Computed values

Formula & Space group & System & Method & Remark & Result & measured \\
\hline
TaIr5 & No. 65 & (001) biaxial strain, ε∥ = +1.5%, ε⊥ = 0 & SevenNet-0 (machine-learned potential) & - & lowest optical phonon frequency at Γ (imaginary shown as negative) -29.90 1/cm & - \\
MgZnS2 & No. 33 & (001) biaxial strain, ε∥ = +1%, ε⊥ = 0 & PBEsol & - & lowest optical phonon frequency at Γ (imaginary shown as negative) 72.84 1/cm; average electronic part of the relative permittivity 4.981; long-wavelength refractive index n∞ averaged over polarisation directions 2.232 & - \\
MgGeO2 & I4mm & - & r²SCAN+D3(BJ) & - & lowest optical phonon frequency at Γ (imaginary shown as negative) 157.3 1/cm & - \\
Ti3MoCN3 & No. 25 & - & SevenNet-l3i5 (machine-learned potential) & - & lowest optical phonon frequency at Γ (imaginary shown as negative) 56.51 1/cm & - \\
FeBi2 & No. 140 & - & HISS & doubtful & lowest optical phonon frequency at Γ (imaginary shown as negative) -101.1 1/cm & - \\
MnNiCu2 & No. 119 & - & r2SCAN & - & lowest optical phonon frequency at Γ (imaginary shown as negative) 182.4 1/cm & - \\
aluminum orthoniobate (AlNbO4) & No. 65 & - & SevenNet-l3i5+D3(BJ) (machine-learned potential) & - & lowest optical phonon frequency at Γ (imaginary shown as negative) -68.54 1/cm & - \\
NiPd5 & No. 189 & - & PBEsol & - & lowest optical phonon frequency at Γ (imaginary shown as negative) 90.30 1/cm & - \\
Au3PSe4 & No. 31 & - & PET-OMAD-S (machine-learned potential) & - & lowest optical phonon frequency at Γ (imaginary shown as negative) 17.39 1/cm & - \\
LaZrN2 & No. 166 & - & MACE-MPA-0 (machine-learned potential) & - & lowest optical phonon frequency at Γ (imaginary shown as negative) 114.9 1/cm & - \\
YTiAl & No. 129 & - & PBEsol & - & lowest optical phonon frequency at Γ (imaginary shown as negative) 104.0 1/cm; basal-plane ρe-ph at room temperature 101.3 μΩ cm; e-ph resistivity at room temperature (I ∥ c) 114.6 μΩ cm; total EPC strength λ 0.531; 300 K electron mean free path 1.949 nm & - \\
LiAgGa2Te4 & I-4 & +3.6% uniaxial strain along [110], other dimensions held & PET-OMat-S (machine-learned potential) & - & lowest optical phonon frequency at Γ (imaginary shown as negative) 36.76 1/cm & - \\
Hf6NO & R-3 & - & SevenNet-l3i5 (machine-learned potential) & - & lowest optical phonon frequency at Γ (imaginary shown as negative) 58.80 1/cm & - \\
ZrNiCuAl & No. 216 & +0.75% isotropic strain within the (001) plane & r2SCAN & - & lowest optical phonon frequency at Γ (imaginary shown as negative) 116.9 1/cm & - \\
Mo2SnC & No. 187 & - & PBEsol & - & lowest optical phonon frequency at Γ (imaginary shown as negative) 101.6 1/cm; 300 K electron mean free path 1.840 nm & - \\
Sr2ScTaO6 & No. 87 & - & MACE-MPA-0 (machine-learned potential) & - & lowest optical phonon frequency at Γ (imaginary shown as negative) -58.12 1/cm & - \\
Al4N3As & No. 166 & - & HSE06 & - & lowest optical phonon frequency at Γ (imaginary shown as negative) -150.1 1/cm & - \\
Ba2N2Te & No. 12 & - & r2SCAN & - & lowest optical phonon frequency at Γ (imaginary shown as negative) 70.45 1/cm & - \\
Ta3Mo4 & R3m & - & PBEsol & - & lowest optical phonon frequency at Γ (imaginary shown as negative) 130.7 1/cm; basal-plane ρe-ph at room temperature 5.591 μΩ cm; e-ph resistivity at room temperature (I ∥ c) 6.426 μΩ cm; total EPC strength λ 0.229; 300 K electron mean free path 16.69 nm & - \\
PbSn5S6 & No. 12 & - & LDA & - & lowest optical phonon frequency at Γ (imaginary shown as negative) -51.48 1/cm & - \\
δ-AuSn & - & - & PET-MAD-S 1.6 (machine-learned potential) & - & lowest optical phonon frequency at Γ (imaginary shown as negative) 47.89 1/cm & - \\
ScPt2Zn3 & No. 191 & - & r2SCAN & - & lowest optical phonon frequency at Γ (imaginary shown as negative) 45.21 1/cm & - \\
H4GeNCl3 & No. 146 & under 0.5 GPa & MACE-MPA-0+D3(BJ) (machine-learned potential) & - & lowest optical phonon frequency at Γ (imaginary shown as negative) 51.57 1/cm & - \\
In4As2PSb & No. 82 & - & HSE06 & - & lowest optical phonon frequency at Γ (imaginary shown as negative) 54.47 1/cm & - \\
LaGe5 & No. 71 & +0.75% isotropic strain within the (100) plane & r2SCAN & - & lowest optical phonon frequency at Γ (imaginary shown as negative) 72.91 1/cm & - \\
magnesium monosulfide (MgS) & No. 160 & - & PBEsol & - & lowest optical phonon frequency at Γ (imaginary shown as negative) 72.73 1/cm; average electronic part of the relative permittivity 4.141; long-wavelength refractive index n∞ averaged over polarisation directions 2.035; birefringence (ne − no) 0.018 & MgS (Fm-3m): refractive index = 2.268 (at 589 nm, 298 K); MgS (rock-salt, Fm-3m): electronic permittivity = 5.11 \\
CsRb2TlCl6 & No. 146 & - & PBEsol & - & lowest optical phonon frequency at Γ (imaginary shown as negative) 39.79 1/cm; average electronic part of the relative permittivity 2.719; long-wavelength refractive index n∞ averaged over polarisation directions 1.649; birefringence (ne − no) -0.008 & - \\
K3AuO2 & No. 72 & - & r2SCAN & - & lowest optical phonon frequency at Γ (imaginary shown as negative) 56.80 1/cm & - \\
NaAlS2 & No. 122 & - & PBEsol & - & lowest optical phonon frequency at Γ (imaginary shown as negative) 95.26 1/cm; average electronic part of the relative permittivity 4.158; long-wavelength refractive index n∞ averaged over polarisation directions 2.039; birefringence (ne − no) 0.000 & - \\
delafossite copper(I) aluminate & No. 166 & +1% isotropic strain within the (10-10) plane & LDA & - & lowest optical phonon frequency at Γ (imaginary shown as negative) 160.8 1/cm; average electronic part of the relative permittivity 5.693; long-wavelength refractive index n∞ averaged over polarisation directions 2.386 & unstrained CuAlO2 (R-3m): electronic permittivity = 5.1 (single crystal, in the basal plane, fit to refractive-index dispersion from interference fringes) \\
Ca3TaN3 & Cmcm & - & PBEsol & - & lowest optical phonon frequency at Γ (imaginary shown as negative) 36.93 1/cm & - \\
SrCa3Ge4 & No. 8 & +2% uniaxial deformation along [100], cell otherwise fixed & r2SCAN & - & lowest optical phonon frequency at Γ (imaginary shown as negative) 79.38 1/cm & - \\